First-principles data

monoclinic Mg3ZnIn [C2/m, monoclinic], (100) surface, film thickness 10.0 Å
functional: DFT-LDA
theoretical band gap: 0.0 eV

monoclinic K3Y2InS6 [C2/m, monoclinic]
functional: HSE06 hybrid DFT
theoretical band gap: 3.0 eV

rhombohedral YSc2N [R-3m, rhombohedral]
functional: r2SCAN meta-GGA
theoretical band gap: 0.0 eV

scheelite-type BaMoO4 [I41/a]
functional: DD-RSH-CAM
theoretical band gap: 7.4 eV
experimental value: optical gap 4.43 eV (at an unstated temperature, by optical absorption, on a single crystal)

Mn3Cr2Ge3O12 garnet
functional: HSE06 hybrid DFT
theoretical band gap: 3.6 eV

C8H6S2 [P21/c]
functional: CAM-B3LYP
remark: doubtful: the k-points may have missed a band edge, or a crossing of bands
theoretical band gap: 6.2 eV

wurtzite AlAs [P63mc], +1.2% uniaxial strain along [0001]
functional: HSE06 hybrid DFT
theoretical band gap: 2.3 eV
experimental value: unstrained AlAs (F-43m): band gap 2.16 eV

GaTeSiAs, two-dimensional crystal, parallel bilayer, Te-on-Te stacking
functional: HSE12
theoretical band gap: 1.7 eV

SnZnTe2 [P3m1]
functional: HISS+SOC
theoretical band gap: 0.5 eV

LuOBr, two-dimensional crystal, 180°-twisted bilayer, Br-on-O stacking
functional: r2SCAN+D3(BJ)
theoretical band gap: 4.2 eV

monoclinic Ag2ZnSiS4 [Pc, monoclinic], +1.5% (010) biaxial strain
functional: r2SCAN+D3(BJ)-ATM
theoretical band gap: 2.2 eV
experimental value: unstrained Ag2ZnSiS4 (Pc): optical gap 3.28 eV (at an unstated temperature, by diffuse reflectance spectroscopy)

La2Ni4IrSb3 [P-4m2]
functional: HSE06 hybrid DFT
theoretical band gap: 0.0 eV

tetragonal Ag2MgF4 [I4/mmm, tetragonal]
functional: r2SCAN meta-GGA
theoretical band gap: 1.9 eV

Y6Ga2Bi [Immm]
functional: r2SCAN meta-GGA
theoretical band gap: 0.0 eV

eriochalcite (CuCl2·2H2O)
functional: HSE06 hybrid DFT
theoretical band gap: 3.7 eV

orthorhombic ScBO3 [Cmcm, orthorhombic]
functional: HSE06 hybrid DFT
theoretical band gap: 5.9 eV

monoclinic Ca4Sn2Se7S [Pm, monoclinic]
functional: HSE06 hybrid DFT
theoretical band gap: 1.0 eV

Cs2NaRhH6 [P-3m1]
functional: HSE06 hybrid DFT
theoretical band gap: 4.4 eV

rhombohedral Ca3Te2 [R-3m, rhombohedral]
functional: HSE06 hybrid DFT
theoretical band gap: 0.0 eV

tetragonal TaNi6Sn [P4/mmm, tetragonal], +2% biaxial strain in (110), no Poisson relaxation
functional: r2SCAN meta-GGA
theoretical band gap: 0.0 eV

orthorhombic Nb5Fe [Cmmm, orthorhombic], cell parameters taken from V5Fe
functional: HSE06 hybrid DFT
theoretical band gap: 0.0 eV

orthorhombic Ag2SnSe3 [Fdd2, orthorhombic]
functional: HSE06 hybrid DFT
theoretical band gap: 0.9 eV
experimental value: Ag2SnSe3 (phase not stated): band gap 0.81 eV (293 K, photoelectric gap, photoconductivity)

orthorhombic CaSc2O4 [Pnma, orthorhombic]
functional: r2SCAN0
theoretical band gap: 6.4 eV

Hf7ZrO16 [I-4m2]
functional: r2SCAN0
theoretical band gap: 7.4 eV